hybrid DFT (HSE06) run on Li2SiAs2 (I-42d, no. 122) finished: computed VBM–CBM gap = 1.9 eV
DFT-PBE run on RuAgCu2 (P3m1, no. 156) finished: computed VBM–CBM gap = 0.0 eV
hybrid DFT (HSE06) run on SrAgAs (P-6m2, no. 187) finished: computed VBM–CBM gap = 0.0 eV
PBE0@PBE run on B1 BaSe finished: computed VBM–CBM gap = 3.4 eV [experiment: band gap 3.7 eV]
DFT (LDA) run on ordered Ta1.5Nb1.5CN2 (Pmm2, no. 25), 1 + 1 superlattice finished: computed VBM–CBM gap = 0.0 eV
hybrid DFT (HSE06) run on LuAgF4 (P-1) finished: computed VBM–CBM gap = 4.5 eV
GW (G₀W₀@PBE) run on ordered Cd0.5Zn0.5S (P-4m2, no. 115) finished: computed VBM–CBM gap = 2.4 eV
DFT-PBE run on K2LiVO4 (C2/m, no. 12) finished: computed VBM–CBM gap = 3.9 eV
DFT (LDA) run on VNb2C (P63/mmc, no. 194) (remark: not the ground state) finished: computed VBM–CBM gap = 0.0 eV
DFT-PBE run on BiRuLa2O6 (R3), at 2.5 GPa finished: computed VBM–CBM gap = 0.0 eV
DFT (LDA) run on TlBiS2 (R-3m, no. 166) finished: computed VBM–CBM gap = 0.0 eV [experiment: band gap 0.4 eV]
hybrid DFT (HSE06) run on LiAu2Cl3 (C2221) finished: computed VBM–CBM gap = 3.4 eV
hybrid DFT (HSE06) run on Pb2MgMoO6 (Pmn21, no. 31) finished: computed VBM–CBM gap = 2.6 eV
r2SCAN+D3(BJ) run on RbH (Fm-3m, no. 225), on the lattice of CsH finished: computed VBM–CBM gap = 3.4 eV [experiment: unstrained RbH (Fm-3m): optical gap 4.91 eV (at an unstated temperature, by optical transmission)]
DFT (r2SCAN) run on 2H-CuInO2 (P63/mmc) finished: computed VBM–CBM gap = 0.7 eV
GW (G₀W₀@PBE) run on gamma-CuBr (F-43m, no. 216), at 0.5 GPa finished: computed VBM–CBM gap = 1.3 eV [experiment: CuBr (zinc blende, F-43m) at ambient pressure: band gap 3.05 eV (298 K)]
an optimally tuned hybrid with spin-orbit coupling run on CsMgI3 (Pm-3m, no. 221) finished: computed VBM–CBM gap = 3.2 eV [experiment: CsMgI3 (CsNiCl3 type, P63/mmc): band gap 4.8 eV (approximate value)]
hybrid DFT (HSE06) run on ordered Hf0.5Ti0.5O2 (I41md, no. 109), +0.75% biaxial strain in the (001) plane finished: computed VBM–CBM gap = 3.9 eV [experiment: Hf0.5Ti0.5O2 (orthorhombic, Pbcn): optical gap 3.42 eV (film, as deposited, indirect allowed transition, XPS Hf:Ti 0.48:0.52, optical absorption)]
hybrid DFT (HSE06) run on Na3(N3)2F (Immm) finished: computed VBM–CBM gap = 5.6 eV
DFT-PBEsol run on rock-salt PbSe (Fm-3m, no. 225), +0.75% biaxial strain in the (001) plane finished: computed VBM–CBM gap = 0.2 eV [experiment: unstrained PbSe (Fm-3m): band gap 0.27 eV (approximate)]
HSE06@PBE run on fluorite-type HgF2, -2.4% uniaxial strain along [111] finished: computed VBM–CBM gap = 2.8 eV
r2SCAN+U run on MnV2O5 (Cc, no. 9) finished: computed VBM–CBM gap = 0.4 eV
hybrid DFT (HSE06) run on TlInSnTe4 (I222, no. 23) finished: computed VBM–CBM gap = 1.3 eV
RPBE run on InP, at 4 GPa finished: computed VBM–CBM gap = 1.1 eV [experiment: InP (F-43m) at ambient pressure: band gap 1.35 eV (300 K)]
PBE0@PBE run on Cd3STe2 (I-4m2) finished: computed VBM–CBM gap = 2.0 eV
DFT (r2SCAN) run on Cs2KSb (F-43m) finished: computed VBM–CBM gap = 1.4 eV
DFT (r2SCAN) run on Zr2Ti6Ta (P3m1, no. 156) finished: computed VBM–CBM gap = 0.0 eV
DFT-PBE run on La4InAl3 (Amm2) finished: computed VBM–CBM gap = 0.0 eV
r2SCAN+rVV10 run on C2N2Cl4 (P21/c) finished: computed VBM–CBM gap = 3.0 eV
DFT-PBEsol run on BaAlSiH (P3m1, no. 156) finished: computed VBM–CBM gap = 0.6 eV
hybrid DFT (HSE06) run on spinel CdSc2Se4 finished: computed VBM–CBM gap = 1.4 eV
hybrid DFT (HSE06) run on InGa2Al2Sb5 (R3m) finished: computed VBM–CBM gap = 0.6 eV